Calculated properties

crystal & space group & case & expt. & theory & remark & result \\
\hline
GaAs & - & - & volume 22.59 Å³/atom (diffraction) & r2SCAN+rVV10 & - & atomic volume 22.5 A^3/atom \\
NaB2F7 & C2/c & - & - & r²SCAN & - & heat of formation -3.11 eV/atom \\
Mg$_{3}$NF$_{3}$ & Pm$\bar{3}$m, #221 & - & - & HSE06 & - & calculated electronic band gap 5.36 eV \\
SrLaTiO$_{4}$ & Cmcm, #63 & - & - & r²SCAN & - & calculated density 5.82 g/cm^3; energy relative to the most stable decomposition products 34 meV atom⁻¹; cohesive energy 6.48 eV/atom; DOS at the Fermi level 0.26 per eV per atom \\
Li$_{2}$V(PO$_{4}$)F$_{2}$ & C2, #5 & - & - & r2SCAN+U & the magnetic order is undecided & magnetic moment 0.00 Bohr magnetons per atom \\
BiSCl & Pnma, #62 & - & band gap 1.89 eV (experimental value quoted from Springer Materials) & DD-RSH-CAM with spin-orbit coupling & - & calculated electronic band gap 2.11 eV \\
ScOBr & Pmmn & - & - & r²SCAN & - & calculated density 3.72 g/cm^3; energy relative to the most stable decomposition products -38 meV atom⁻¹; cohesive energy 5.79 eV/atom \\
W$_{4}$GeSi$_{7}$ & Amm2, #38 & pressure: 4 GPa & - & r²SCAN & - & atomic volume 13.4 A^3/atom \\
TcFe$_{2}$KS$_{4}$ & Cm, No. 8 & - & - & r2SCAN+rVV10 & - & calculated density 3.22 g/cm^3; energy relative to the most stable decomposition products 140 meV atom⁻¹; cohesive energy 4.39 eV/atom \\
CeCd(PO$_{4}$)$_{2}$ & I$\bar{4}$m2, #119 & - & - & the Bethe-Salpeter equation (on r2SCAN's bands) & - & total oscillator strength per unit volume of the lowest-energy bright exciton 0.13 per nm³; ΔE$_{ST}$ 98.5 meV; oscillator strength of the first bright exciton along its strongest polarization direction 0.4 per nm³; S$_{1}$ exciton binding energy (BSE) 1.092 eV; splitting between the lowest singlet and the lowest bright exciton 0.000 meV \\
LiRhAl$_{2}$ & Fm$\bar{3}$m, #225 & - & volume 13.35 Å³/atom (diffraction) & LDA & - & atomic volume 13.1 A^3/atom \\
BaSi & Pnma, #62 & - & BaSi (Cmcm): volume 30.97 Å³/atom (diffraction) & PBE & - & atomic volume 31.2 A^3/atom \\